DFT results

cesium mercury cadmium phosphide (Cs3HgCd2P3) in Pmmn by r²SCAN+rVV10 -> atomic volume 29.1 Å^3/atom
Sc2MgTl intermetallic in Fm-3m by PBEsol -> atomic volume 21.9 Å^3/atom
Ni2CuAl intermetallic in Fm-3m by r²SCAN -> atomic volume 11.3 Å^3/atom
Co3Se2S in Pmmn by r²SCAN -> atomic volume 19.7 Å^3/atom
Pd in Fm-3m, at 5 GPa by PBEsol -> atomic volume 14.2 Å^3/atom [experiment: Pd (Fm-3m) at ambient pressure: volume 14.75 Å³/atom (diffraction)]
barium hafnium sulfide (Ba2HfS4) in I4/mmm by HSE06 -> atomic volume 27.5 Å^3/atom
yttrium ruthenium phosphide (YRuP) in P4/nmm by PBEsol -> atomic volume 17.6 Å^3/atom
RbCdSb in P63/mmc by r²SCAN+rVV10 -> atomic volume 36.3 Å^3/atom
barium gallium telluride (BaGa2Te4) in Cccm by r²SCAN+rVV10 -> atomic volume 34.9 Å^3/atom
BaThTe4 in P-1 by r²SCAN+rVV10 -> atomic volume 33.5 Å^3/atom
Cd4TeS3 in Cm by PBEsol -> atomic volume 27.0 Å^3/atom
TlGePS in Pmn21 by r²SCAN+rVV10 -> atomic volume 24.9 Å^3/atom
potassium thorium phosphide (KTh2P3) in P-3m1 by r²SCAN -> atomic volume 28.8 Å^3/atom
cesium bismuth fluoride (Cs2BiF6) in Fm-3m by r²SCAN -> atomic volume 22.6 Å^3/atom
hexagonal La2O3 in P-3m1 by PET-MAD-S 1.6 (machine-learned potential) -> atomic volume 16.3 Å^3/atom [experiment: La2O3 (Ia-3): volume 18.62 Å³/atom (diffraction)]
Na3RhSn4 intermetallic in P4/mmm by r²SCAN+rVV10 -> atomic volume 22.3 Å^3/atom
indium nitride (InN) by r²SCAN+rVV10 -> atomic volume 15.5 Å^3/atom [experiment: volume 15.39 Å³/atom (diffraction)]
cesium aluminum vanadium fluoride (Cs2AlVF6) in I4/mmm by r²SCAN -> atomic volume 17.2 Å^3/atom
Hg2ZnS3 in P3m1 by LDA -> atomic volume 22.5 Å^3/atom
CsCo2As2 in I4/mmm by r²SCAN -> atomic volume 21.5 Å^3/atom
SrZn5 intermetallic in P6/mmm by PBE -> atomic volume 17.8 Å^3/atom [experiment: SrZn5 (Pnma): volume 19.59 Å³/atom (diffraction)]
AuCu3-type YIn3, +1.5% (001) biaxial strain by PET-MAD-S 1.6 (machine-learned potential) -> atomic volume 24.9 Å^3/atom [experiment: unstrained YIn3 (Pm-3m): volume 24.33 Å³/atom (diffraction)]
cesium barium bismuth oxide (CsBaBiO4) in I4mm by r²SCAN -> atomic volume 18.6 Å^3/atom
GaBAs2 in R3m, -1.5% biaxial strain in the (0001) plane by PBE+D4 -> atomic volume 17.7 Å^3/atom